Calculated properties

* Ni4As3Se5 (R3): DFT (r2SCAN) energy above the convex hull 21 meV/atom, cohesive energy E_c 3.62 eV per atom, density of states at the Fermi energy 0.40 per eV per atom, Sommerfeld parameter γ from the bare DOS at E_F 11.4 mJ/(mol K²), D_calc 6.96 g/cm³
* VMo2Se2Te4 (P3m1), keeping the HfMo2Se2Te4 lattice: PBEsol+DMFT Sommerfeld parameter γ 28.737 mJ/(mol K²)
* chalcopyrite cadmium germanium phosphide (CdGeP2) (I-42d): DFT-PBEsol lowest Γ-point phonon frequency excluding acoustic modes (imaginary reported as negative) 59.41 cm-1, average linear CTE at 300 K 4.937 ppm/°C, Gruneisen gamma at 300 K 0.654, C_p(300 K) 89.40 J/(mol K), S at 298.15 K 121.76 J/(mol K) [experiment: linear thermal expansion coefficient 3.2 10⁻⁶/K (300 K), standard entropy 135.6 J/(mol K)]
* Mo3Co3Cu (R3m), under 8 GPa pressure: PBEsol+DMFT Sommerfeld parameter γ 26.726 mJ/(mol K²)
* AlVO4 (Cmcm): DFT (r2SCAN) heat capacity at constant volume (50 K) 6.0 J/(mol K), heat capacity at constant volume (100 K) 28.8 J/(mol K), heat capacity at constant volume (200 K) 74.4 J/(mol K), heat capacity at constant volume (298 K) 100.8 J/(mol K), heat capacity at constant volume (600 K) 132.6 J/(mol K), heat capacity at constant volume (1000 K) 142.8 J/(mol K)
* CoTiS2 (Pnma): DFT (r2SCAN) energy above the convex hull 131 meV/atom, cohesive energy E_c 4.87 eV per atom, density of states at the Fermi energy 0.22 per eV per atom, Sommerfeld parameter γ from the bare DOS at E_F 2.04 mJ/(mol K²), D_calc 4.63 g/cm³
* LaCe3Pr2N6 (C2/m): DFT (r2SCAN) energy above the convex hull 0.0 meV/atom, density of states at the Fermi energy 0.53 per eV per atom, Sommerfeld parameter γ from the bare DOS at E_F 15.1 mJ/(mol K²), D_calc 7.52 g/cm³, total magnetization excluding the 4f moments of praseodymium 0.00 μB per formula unit
* Mg2Pd (I4/mcm): DFT (r2SCAN) energy above the convex hull 0.0 meV/atom, cohesive energy E_c 3.03 eV per atom, density of states at the Fermi energy 0.24 per eV per atom, Sommerfeld parameter γ from the bare DOS at E_F 1.68 mJ/(mol K²), D_calc 4.57 g/cm³
* SrMn4P2 (Cmmm): DFT (r2SCAN) energy above the convex hull 95 meV/atom, cohesive energy E_c 3.69 eV per atom, density of states at the Fermi energy 0.38 per eV per atom, Sommerfeld parameter γ from the bare DOS at E_F 6.37 mJ/(mol K²), D_calc 5.07 g/cm³
* Ba2P2Se6 (P21/c): r²SCAN+rVV10 vibrational entropy at 50 K 66 J/(mol K), vibrational entropy at 100 K 162 J/(mol K), vibrational entropy at 200 K 294 J/(mol K), vibrational entropy at 298 K 382 J/(mol K), vibrational entropy at 600 K 549 J/(mol K), vibrational entropy at 1000 K 674 J/(mol K)
* non-crystalline Cu0.67W0.33: DFT (r2SCAN) (remark: a learned potential made the glass; the alloy has partly unmixed; some cells are partly ordered) DOS at E_F 0.49 per eV per atom, Sommerfeld parameter γ without mass enhancement 1.4 ×10⁻⁴ k_B/K per atom
* WC-type molybdenum phosphide (MoP), (11-20)-plane biaxial strain: +3%, cell clamped out of plane: PBEsol+DMFT Sommerfeld parameter γ 2.208 mJ/(mol K²) [experiment: MoP (P-6m2): Sommerfeld coefficient 2.38 mJ/(mol K²) (from the heat capacity, on a single crystal)]
* alpha-silver metavanadate (AgVO3): r²SCAN+U, harmonic upper limit over lower limit of the lowest-frequency gap in the r2SCAN+U phonon spectrum (set to 1 without a gap) 1.23, vibrational zero-point energy at the r2SCAN+U level 62.9 meV/atom, phonon entropy at 298 K calculated with r²SCAN+U 135.0 J/(mol K)
* Mg3Ga8Se9S6 (P1), element: Mg: a learned potential, harmonic, on a structure that the potential relaxed and DFT didn't first phononic band gap edge ratio from a machine-learned interatomic potential (upper/lower, 1 when there is no gap) 1.05, zero-point vibrational energy (ZPVE) from a machine-learning interatomic potential 37.0 meV/atom, harmonic lattice entropy at 298 K from ML force field phonons 824 J/(mol K), Mg phonon band center (MLIP) 274 cm-1, single-axis rms vibrational amplitude of magnesium at 298 K with a machine learning interatomic potential 0.122 Å
* bartelkeite (PbFeGe3O7(OH)2·H2O): r²SCAN+U heat capacity at constant volume (50 K) 51 J/(mol K), heat capacity at constant volume (100 K) 129 J/(mol K), heat capacity at constant volume (200 K) 239 J/(mol K), heat capacity at constant volume (298 K) 306 J/(mol K), heat capacity at constant volume (600 K) 391 J/(mol K), heat capacity at constant volume (1000 K) 426 J/(mol K)
* Mo3Al2C (001) surface (P4_132), film 3.4 angstroms in thickness: PBEsol+DMFT Sommerfeld parameter γ 19.224 mJ/(mol K²)
* hafnium oxide (HfO2) (P4_2/nmc): r²SCAN, harmonic, at constant volume C_V(298 K) from r2SCAN harmonic phonons 56.7 J/(mol K) [experiment: HfO2 (P21/c): heat capacity 60.3 J/(mol K) (298.15 K, evaluated compilation)]
* Be5Fe (F-43m), -3% uniaxial strain along [001]: PBEsol+DMFT Sommerfeld parameter γ 23.526 mJ/(mol K²)
* La3Rh3Si2 (Pnma): DFT (r2SCAN) energy above the convex hull 3 meV/atom, cohesive energy E_c 5.67 eV per atom, density of states at the Fermi energy 0.56 per eV per atom, Sommerfeld parameter γ from the bare DOS at E_F 10.64 mJ/(mol K²), D_calc 7.46 g/cm³
* Am3AsSe2 (Immm): r²SCAN+rVV10 energy above the convex hull 0.0 meV/atom, cohesive energy E_c 4.62 eV per atom, density of states at the Fermi energy 0.64 per eV per atom, Sommerfeld parameter γ from the bare DOS at E_F 9.06 mJ/(mol K²), D_calc 10 g/cm³, DFT+SOC formation energy -1.888 eV per atom
* ScNbCo2 (P4/mmm): PBEsol+DMFT Sommerfeld parameter γ 17.772 mJ/(mol K²)
* AlMgOxNy glass (Al:Mg = 53:47, O:N = 93:7): r²SCAN+rVV10 (remark: a learned potential made the glass) vibrational entropy at 300 K 1.73 k_B per atom, zero-point energy (ZPE) 83.9 meV/atom
* LaNbGa (P4/nmm): DFT (r2SCAN) energy above the convex hull 109 meV/atom, cohesive energy E_c 4.75 eV per atom, density of states at the Fermi energy 0.56 per eV per atom, Sommerfeld parameter γ from the bare DOS at E_F 3.96 mJ/(mol K²), D_calc 6.74 g/cm³
* Ni2SnCuIn2 (P3m1): PBEsol+DMFT Sommerfeld parameter γ 9.444 mJ/(mol K²)